First-principles data

In the lab, unstrained USiS (P4/nmm) shows a volume of 19.59 Å³/atom (diffraction). According to PET-OMat-S (machine-learned potential), tetragonal USiS in P4/nmm, #129 (+1.6% biaxial strain parallel to (001)) has a volume of 19 Å³ per atom.

According to HSE06 + SOC, CB electrons in tetragonal GaNi2Zr2Sb in I-42d, #122 has a peak thermoelectric power factor per relaxation time at 300 K of 14 ×10¹⁰ W/(m K² s), a peak thermoelectric power factor per relaxation time at 600 K of 34 ×10¹⁰ W/(m K² s) and a peak thermoelectric power factor per relaxation time at 900 K of 58 ×10¹⁰ W/(m K² s).

According to r2SCAN with HSE06's shift, amorphous Sb0.46Te0.3Ge0.24 (remark: a learned potential made the glass) has a n(1550 nm) of 5.472.

According to r2SCAN+rVV10, monoclinic MnCu2K2Te4 in C2/m, #12 has a Cu magnetic moment of -0.05 μB and a Mn magnetic moment of 4.10 μB.

At the PET-OMAD-S (machine-learned potential) level, SnGeSi6 in P-42m (-1.2% biaxial strain in the (001) plane) shows a lowest ω_opt(Γ) (< 0 if imaginary) of 68.69 1/cm.

According to HSE06 hybrid DFT, CdInSbTe in R3m has a calculated energy band gap of 0.8 eV.

At the PET-OMAD-S (machine-learned potential) level, hexagonal Au3Pt2Ba in P6/mmm, #191 shows a K0 of 120 GPa.

At the r2SCAN with HSE06 band edges level, Be on Al's site in AlN in F-43m (remark: further charges may be stable) shows an E_ZPL (electron capture, initial charge 0) of 2.99 eV, a Franck–Condon shift for electron capture at charge 0 of 1.14 eV, an average phonon energy for electron capture in charge state 0 of 64 meV, a S (Huang–Rhys, lower bound) for e⁻ capture at q = 0 of 17.9, a classical NMP barrier (e⁻ capture, initial charge state 0) of 0.75 eV and a luminescence band maximum for radiative capture of an electron by the defect with charge 0 of 1.85 eV.

According to r2SCAN+rVV10, monoclinic Ge3AsP2 in C2/m, #12 has a K0 of 34 GPa.

At the MACE-MPA-0 (machine-learned potential) level, trigonal Mo3TiSi2C6 in P3m1, #156 (uniaxial strain ∥ [0001]: -1.5%) shows a strain-induced change in total energy of 1.129 meV/atom and a uniaxial stress (tension positive) of -2.064 GPa.

According to r2SCAN+rVV10, monoclinic RbGeP in Cm, #8 has a formation energy from the elements of -0.3 eV atom⁻¹.

According to r2SCAN meta-GGA, cubic RuHfBa2O6 in Fm-3m, #225 has a volume of 14 Å³ per atom.

According to r2SCAN meta-GGA, Sc2Rh5Ge in Pbam has a nearest-neighbour Rh–Ge distance of 2.53 Å and a nearest-neighbour Sc–Rh distance of 2.69 Å.

At the r2SCAN meta-GGA level, trigonal Cu7Te4 in P-3m1, #164 shows an unscreened plasma frequency of 2.45 eV, a root-mean-square Fermi velocity of 4.03 ×10⁵ m/s, a ρ0 × λ of 34.4 ×10⁻¹⁶ Ω m², a lowest plasma frequency ωp of 1.28 eV, a maximum plasma energy ħω_p of 2.86 eV and a product of bulk resistivity and mean free path (ρ0λ) along the optimal axis of 25.7 ×10⁻¹⁶ Ω m².

According to HSE06 hybrid DFT, tetragonal NiRhSrSb2 in P4/nmm, #129 (remark: doubtful: it includes the strain energy of another functional's geometry) has a formation energy from the elements of -0.8 eV atom⁻¹.

At the r2SCAN meta-GGA level, tetragonal Zn4Pd2Ni in I4/mmm, #139 shows a R(450 nm) of 49 %, a R(550 nm) of 65 %, a R(633 nm) of 68 % and a R(650 nm) of 69 %.

According to HSE06 + SOC, monoclinic ordered BaTe0.5Se2.5 in Cm, #8 has a Seebeck coefficient along the most conductive principal axis at 600 K without doping of -64 μV/K, a Seebeck coefficient along the most conductive principal axis at 900 K without doping of -105 μV/K, a Seebeck coefficient α without doping (second most conductive axis, T = 600 K) of -68 μV/K, a Seebeck coefficient α without doping (second most conductive axis, T = 900 K) of -139 μV/K, a zero-doping Seebeck coefficient at 600 K in the third most conductive principal direction of -397 μV/K and a zero-doping Seebeck coefficient at 900 K in the third most conductive principal direction of -206 μV/K.

According to r2SCAN+rVV10, monoclinic vanadium ditelluride (VTe2) in C2/m, #12 has a mean on-site interatomic force constant (IFC) for V of 104 N/m and a mean on-site interatomic force constant (IFC) for Te of 105 N/m.

At the SCAN+rVV10 level, monoclinic ThCs2Cl4IBr in Cm, #8 shows a formation energy from the elements of -2.4 eV atom⁻¹.

At the HISS level, orthorhombic TaHf2N in Cmmm, #65 shows a calculated energy band gap of 0.0 eV.

Measurements on Cu2MnSnSe4 (I-42m) find a density of 5.43 g/cm³ (tetragonal, X-ray density). According to r2SCAN meta-GGA, stannite-type copper manganese tin selenide has an E above hull of 12 meV/atom, an E_coh of 3.54 eV atom⁻¹, a crystal density of 5.40 g cm⁻³ and a spin-orbit-corrected formation energy per atom of -0.489 eV atom⁻¹.

At the r2SCAN meta-GGA level, hexagonal Zr5Si3Bi in P6_3/mcm, #193 shows a resistivity × MFP, worst axis of 40.5 ×10⁻¹⁶ Ω m².

According to r2SCAN+U, MgNiAu2O6 in C2/c has a main component Vzz of the EFG tensor at Mg of -1.58 ×10²¹ V/m², an EFG asymmetry parameter η at the Mg site of 0.05, a Mg quadrupolar coupling magnitude of 7.61 MHz, a highest nuclear quadrupole resonance frequency of magnesium of 2.28 MHz, a main component Vzz of the EFG tensor at Ni of -1.72 ×10²¹ V/m² and an EFG asymmetry parameter η at the Ni site of 0.46.

At the Boltzmann equation in the hybrid HSE06 level, Suzuki-type MgLi6Br8 shows a mean relative phonon linewidth at 300 K (BTE, HSE06) of 35.27 %.